Computed values

BEEF-vdW run on CdCu2SiSe4 (I-42m) (remark: doubtful: the gap is so narrow that the bands may be inverted) finished: electron effective mass m* = 0.05 m₀
r2SCAN+rVV10 run on Rb2(SH)Br (P21/m) finished: electron effective mass m* = 0.40 m₀
r²SCAN run on BaPb(SO4)2 (Pmc21) finished: electron effective mass m* = 1.10 m₀
r2SCAN+U run on Mn3O2F4 (#2) finished: electron effective mass m* = 1.30 m₀
r2SCAN+rVV10 run on Ce2OSBr2 (#26) finished: electron effective mass m* = 2.90 m₀
r²SCAN run on Ca2SmTaO6 (#7) finished: electron effective mass m* = 3.10 m₀
OFR2 run on Rb2ZnF2I2 (I4/mmm) finished: electron effective mass m* = 0.42 m₀
r²SCAN run on KBS2O8 (#130) finished: electron effective mass m* = 0.60 m₀
r²SCAN run on Sr2PtAmO6 (#14) finished: electron effective mass m* = 3.30 m₀
r²SCAN run on SrSi6N8 (#44) finished: electron effective mass m* = 1.40 m₀
r2SCAN+rVV10 run on Rb2PaBr2Cl4 (#139) finished: electron effective mass m* = 8.00 m₀
r2SCAN+rVV10 run on C3H11Br3InNSi (#14) finished: electron effective mass m* = 0.80 m₀
r²SCAN run on K2RhF6 (#164) finished: electron effective mass m* = 13.00 m₀
r²SCAN run on FrAmF6 (#148) finished: electron effective mass m* = 39.00 m₀
r²SCAN run on Y6IrO12 (#148) finished: electron effective mass m* = 29.00 m₀
r²SCAN run on ordered CsBeP0.5As0.5 (#187) finished: electron effective mass m* = 0.34 m₀
r²SCAN run on BaSnRuO6 (#163) finished: electron effective mass m* = 7.90 m₀
r2SCAN+rVV10 run on MgCdTe2 (Pmc21) finished: electron effective mass m* = 0.17 m₀
r²SCAN run on Ag2ZnO2 (#96) finished: electron effective mass m* = 0.45 m₀
HLE17 run on NaSc2BiO6 (#146) finished: electron effective mass m* = 1.07 m₀
r²SCAN run on NaNbO2F2 (#14) finished: electron effective mass m* = 2.70 m₀
GGA-PBEsol run on CuAu-ordered In0.5Ga0.5P (#115), (001)-plane biaxial strain: +2.4% finished: electron effective mass m* = 0.07 m₀; vs expt.: In0.5Ga0.5P (alloy, F-43m): electron mass 0.092 m_e (film, optically detected cyclotron resonance)
r²SCAN run on LiBa4Np3O12 (#229) finished: electron effective mass m* = 31.00 m₀
HSE run on YAB (YAl3B4O12) (R32), at 4 GPa finished: electron effective mass m* = 2.00 m₀